Compound	Symmetry	System	Theory	Remark	Highest zone-center phonon [cm-1]	experimental value
tetragonal CHN	No. 107	-	HSE06+D3	without LO-TO splitting	3207	-
G-phase MnAl$_{12}$	-	-	PBEsol	without LO-TO splitting	377	-
Sr2HfZrO6	Fm-3m	-	r²SCAN	has imaginary modes; without LO-TO splitting	867	-
tetragonal NbS$_2$	No. 136	at 2.5 GPa	r²SCAN	without LO-TO splitting	449	NbS2 (3-layer polytype, R3m) at ambient pressure: highest zone-centre phonon = 450 cm⁻¹ (Raman spectroscopy)
cubic ZnO	No. 216	-	PBEsol0	without LO-TO splitting	407	ZnO (P63mc): highest zone-centre phonon = 552 cm⁻¹ (the silent B1 mode, at 10 K, by inelastic neutron scattering, on a single crystal)
orthorhombic AgPS	No. 62	-	r²SCAN	without LO-TO splitting	520	-
triclinic YPSe$_3$S	No. 2	-	r2SCAN+rVV10	without LO-TO splitting	520	-
Fe5Ga	C2/m	+2.4% uniaxial strain along [010], other dimensions held	r²SCAN	without LO-TO splitting	311	-
orthorhombic ScAsTe	No. 62	-	MACE-MPA-0 (machine-learned potential)	without LO-TO splitting	200	-
double perovskite Ca$_2$NiWO$_6$	-	-	r2SCAN+U	without LO-TO splitting	829	-
Ag2ZnGeS4	Pmn21	-	r²SCAN	without LO-TO splitting	392	-
Hf3Pb	Pm-3n	-	SOGGA	without LO-TO splitting	207	-
orthorhombic Sr$_2$RhZn	No. 38	-	PBEsol	without LO-TO splitting	207	-
monoclinic PbCl$_4$	No. 15	at 1.5 GPa	MACE-MPA-0+D3(BJ) (machine-learned potential)	without LO-TO splitting	316	-
hcp Hf	-	+1% biaxial strain in the (10-10) plane	HSE06	without LO-TO splitting	96	-
PdZn2	Fm-3m	on the lattice of PdAl2	HSE06	without LO-TO splitting	183	-
rhombohedral Hg$_7$S$_2$Se$_3$Te$_2$	No. 160	-	Stillinger-Weber (force field)	without LO-TO splitting	330	-
monoclinic BaP$_2$	No. 14	-	r2SCAN+rVV10	without LO-TO splitting	424	-
tetragonal LiCo$_2$P$_2$	No. 139	on the lattice of MgCo2P2	HSE06	without LO-TO splitting	578	-
monoclinic Bi$_4$Se$_4$I$_3$Cl	No. 8	-	PET-OMat-S+D3(BJ) (machine-learned potential)	without LO-TO splitting	187	-
triclinic PPbF$_7$	No. 2	-	rVV10	without LO-TO splitting	781	-
Sc3In5	Cmmm	-	PBEsol	without LO-TO splitting	230	-
rhombohedral CaCoPH	No. 166	-	HSE06	without LO-TO splitting	1734	-
tetragonal Pt$_8$Sn	No. 139	-	PET-OMat-S (machine-learned potential)	without LO-TO splitting	166	-
orthorhombic BaNi$_2$Si$_2$	No. 63	-	r²SCAN	without LO-TO splitting	411	-
monoclinic CoSnSi	No. 11	-	SevenNet-0 (machine-learned potential)	without LO-TO splitting	412	-
PbMg3SeTe3	Pmm2	-	PET-MAD-S 1.6 (machine-learned potential)	without LO-TO splitting	277	-
Al4VO7	Cmcm	-	r2SCAN+U	without LO-TO splitting	873	-
In2GaTeSe2	P3m1	-1.6% uniaxial strain along [11-20]	rVV10	without LO-TO splitting	240	-
cubic In$_2$Sn	No. 225	-	r²SCAN	doubtful: differences from other cells or methods may come from unequal k-meshes, smearings or other settings; without LO-TO splitting	103	-
YVO4	I41/amd	-	r2SCANh	without LO-TO splitting	933	highest zone-centre phonon = 892 cm⁻¹ (Raman scattering)
Ca2InRuO6	C2/m	-	r²SCAN	without LO-TO splitting	755	-